r²SCAN run on Zr3Ti2In3 (space group P63/mcm) finished: energy above the hull (EAH) = 16 meV atom⁻¹, E_coh = 4.52 eV per atom, D(E_F) = 0.63 per eV per atom, bare Sommerfeld coefficient = 11.84 mJ/(mol K²), calculated density = 6.94 g/cm³
r²SCAN run on Y3Ag2Al3 (space group Cmcm) finished: energy above the hull (EAH) = 25 meV atom⁻¹, E_coh = 4.06 eV per atom, D(E_F) = 0.57 per eV per atom, bare Sommerfeld coefficient = 10.80 mJ/(mol K²), calculated density = 5.21 g/cm³
r²SCAN+rVV10 run on LiLaBi2 (space group P4/nmm, #129) finished: energy above the hull (EAH) = 0.0 meV atom⁻¹, E_coh = 3.64 eV per atom, D(E_F) = 0.32 per eV per atom, bare Sommerfeld coefficient = 3.04 mJ/(mol K²), calculated density = 8.29 g/cm³, DFT+SOC formation energy = -0.899 eV per atom
r²SCAN run on SrMg5Pt2 (space group Immm) finished: energy above the hull (EAH) = 14 meV atom⁻¹, E_coh = 3.33 eV per atom, D(E_F) = 0.54 per eV per atom, bare Sommerfeld coefficient = 10.16 mJ/(mol K²), calculated density = 5.50 g/cm³, DFT+SOC formation energy = -0.599 eV per atom
r²SCAN+U+rVV10 run on Na2MnInCl6 (space group R3, #146) finished: energy above the hull (EAH) = 86 meV atom⁻¹, D(E_F) = 0.04 per eV per atom, bare Sommerfeld coefficient = 1.0 mJ/(mol K²), calculated density = 2.94 g/cm³
r²SCAN run on ScPt (space group Pnma, #62) finished: energy above the hull (EAH) = 14 meV atom⁻¹, E_coh = 6.16 eV per atom, D(E_F) = 0.56 per eV per atom, bare Sommerfeld coefficient = 2.62 mJ/(mol K²), calculated density = 10.77 g/cm³, DFT+SOC formation energy = -1.279 eV per atom [expt.: ScPt (CsCl type, Pm-3m): Sommerfeld coefficient = 2.64 mJ/(mol K²); ScPt (Pm-3m): formation enthalpy = -209.6 kJ/mol]
r²SCAN+rVV10 run on elemental bismuth (Bi) (space group I4/mmm, #139) finished: energy above the hull (EAH) = 79 meV atom⁻¹, E_coh = 2.47 eV per atom, D(E_F) = 0.48 per eV per atom, bare Sommerfeld coefficient = 1.14 mJ/(mol K²), calculated density = 10.35 g/cm³, DFT+SOC formation energy = 0.082 eV per atom [expt.: Bi (R-3m): cohesive energy = 209.6 kJ/mol (sublimation enthalpy at 298 K), Sommerfeld coefficient = 0.008 mJ/(mol K²), density = 9.747 g/cm³ (at STP)]
r²SCAN run on Sr3Pd2Sn3 (space group Cmcm) finished: energy above the hull (EAH) = 45 meV atom⁻¹, E_coh = 3.68 eV per atom, D(E_F) = 0.75 per eV per atom, bare Sommerfeld coefficient = 14.16 mJ/(mol K²), calculated density = 6.27 g/cm³, DFT+SOC formation energy = -0.760 eV per atom